| Formula | Symmetry | Case | Theory | Remark | Result | experimental value |
|---|---|---|---|---|---|---|
| NaTaSb2O6 | P-31c | - | r²SCAN | - | heat of formation -2.07 eV/atom | - |
| Ni3Mn2MgGe3 | #62 | - | r²SCAN | - | heat of formation -0.32 eV/atom | - |
| FeCuBi2O6 | #146 | neutral oxygen vacancy defect, at the O-rich extreme | r2SCAN+U | - | formation enthalpy 1.34 eV | - |
| Al2GaV | #131 | - | r²SCAN | - | mass per unit volume 5.08 g cm⁻³; atomization energy per atom 3.97 eV/atom; electronic density of states at the Fermi level N(EF) 0.176 per eV per atom | - |
| MgIn2S4 | Imma | - | r²SCAN | - | calculated Kane energy at the minimum direct band gap 1.98 eV; calculated offset of the absorption edge above Eg 0.22 eV | - |
| IrK2F6 | #164 | - | GGA-PBE | - | heat of formation -2.19 eV/atom | - |
| W2NbC3 | P-6m2 | - | GGA-PBEsol | - | atomic volume 10.6 A^3/atom | - |
| BaKP | #216 | - | r2SCAN+rVV10 | - | heat of formation -0.88 eV/atom | - |
| Ir6PtB3 | R3m | - | GGA-PBEsol | - | atomic volume 12.0 A^3/atom | - |
| Lu2BaF8 | #121 | - | GGA-PBE | - | mass per unit volume 6.52 g cm⁻³; atomization energy per atom 5.41 eV/atom | - |
| antiperovskite Ca3NBi | - | - | GGA-PBEsol | - | hole conductivity effective mass (directional harmonic mean) 0.104 m0; Hill shear modulus 50.86 GPa; E_VRH 118.5 GPa; C11 125.9 GPa; C12 25.62 GPa; C44 51.35 GPa | - |
| PtSiS | #7 | - | r²SCAN | - | mass per unit volume 8.52 g cm⁻³; energy relative to the most stable decomposition products 16 meV/atom; atomization energy per atom 5.25 eV/atom | - |
| Hg2Na2O2ICl | #51 | - | GGA-PBE | - | net magnetic moment μ 0.00 μ_B/atom | - |
| K2CdSe2O6 | R-3m | -1% biaxial strain in the (0001) plane | GGA-PBE | - | ε(0) 10.0 | - |
| Al4P2S3 | Cmc21 | - | HSE | - | calculated lowest direct bandgap 3.91 eV; mass per unit volume 2.26 g cm⁻³; energy relative to the most stable decomposition products 14 meV/atom | - |
| 3R-RhCuO2 | - | - | GGA-PBEsol | without LO-TO splitting | highest phonon wavenumber at q = 0 (without LO–TO splitting) 691 cm⁻¹ | - |
| Al2PtCa | #63 | - | r²SCAN | - | heat of formation -0.93 eV/atom | - |
| Fr2Fe2U3O13 | R-3m | - | r2SCAN+U | - | net magnetic moment μ 0.00 μ_B/atom | - |
| ZrSiC2 | #156 | - | GGA-PBEsol | - | lowest optical phonon frequency at Γ (imaginary shown as negative) 166.3 cm⁻¹ | - |
| Nb3W | #123 | - | MACE-MPA-0 (machine-learned potential) | - | lowest optical phonon frequency at Γ (imaginary shown as negative) 107.0 cm⁻¹ | - |
| α-Sn | #227 | (001)-plane biaxial strain: -2% | r²SCAN | - | atomic volume 34.6 A^3/atom | unstrained Sn (Fd-3m): volume = 34.19 Å³/atom (diffraction) |
| PtOsNp | #160 | - | GGA-PBE | - | atomic volume 18.4 A^3/atom | - |
| fcc NbH2 | - | +2.4% axial strain along [001] at fixed cross-section | GGA-PBEsol | - | density of electronic states g(E) within roughly 0.2 eV on either side of the Fermi level 0.335 states/eV per atom; mean carrier speed at the Fermi energy 5.378 10⁵ m/s; directionally averaged bare plasma frequency 5.909 eV; Drude ħω_p (ab-plane component) 5.793 eV; Drude ħω_p (c-axis component) 6.135 eV; direction-averaged resistivity scaling figure of merit (ρ0λ) 8.215 10⁻¹⁶ Ω m² | - |
| Os2Be2Si | I4/mmm | - | r²SCAN | - | mass per unit volume 12.41 g cm⁻³; atomization energy per atom 5.78 eV/atom; electronic density of states at the Fermi level N(EF) 0.858 per eV per atom | - |
| ZnPt3O6 | #65 | uniaxial strain ε = +1% along [100] | HSE06@PBE | - | calculated smallest direct gap 1.336 eV | - |
| ZnMgO2 | #166 | (0001)-plane biaxial strain: -2.4% | GGA-PBEsol | - | atomic volume 9.2 A^3/atom | - |
| Sn2LiSe3 | #63 | - | r2SCAN+rVV10 | - | net magnetic moment μ 0.00 μ_B/atom | - |
| RuV2 | #139 | - | r²SCAN | - | plasma energy ħω_p (r2SCAN) 5.75 eV; ρ(300 K) for 8 nm × 8 nm wire from r2SCAN 21.7 μΩ·cm; r2SCAN electron-phonon resistivity at 77 K in the Ziman approximation 0.95 μΩ·cm; temperature coefficient of the phonon-limited resistivity at 300 K in r2SCAN 0.40 % per K; r2SCAN Drude scattering time τ at 300 K 13.1 fs; resistivity anisotropy ρ_max/ρ_min 1.32 | - |
| La3P2I | #71 | - | r²SCAN | - | minimum over directions of the r2SCAN phonon-limited resistivity ρ at 300 K 23.12 μΩ·cm; resistivity anisotropy ρ_max/ρ_min (r2SCAN) 1.58; r2SCAN electron-phonon resistivity at 77 K in the Ziman approximation 4.84 μΩ·cm; temperature coefficient of the phonon-limited resistivity at 300 K in r2SCAN 0.35 % per K; r2SCAN Drude scattering time τ at 300 K 11.9 fs; plasma energy ħω_p (r2SCAN) 3.93 eV | - |
| Pt2GaAl2 | P-3m1 | - | phonons alone in r2SCAN, at 300 K | - | electron MFP at 300 K from r²SCAN 24.2 nm | - |
| AuNi4Sc | #216 | - | r²SCAN | the magnetic order is undecided | maximum local magnetic moment 0.38 μB; μ_0M_s 0.19 T; absolute spin polarisation at the Fermi level 61 %; lowest energy among non-FM spin configurations, referenced to FM 1 meV per magnetic atom | - |
| TiNd2O2N2 | #64 | - | r²SCAN | - | high-frequency dielectric constant 8.62; frequency of the lowest-lying optical mode -43 cm⁻¹; highest zone-centre phonon wavenumber with the longitudinal-optical (LO) correction 853 cm⁻¹; maximum refractive index n over all polarization directions 3.20; maximum principal-axis Born charge Z* for Ti 9.34 e | - |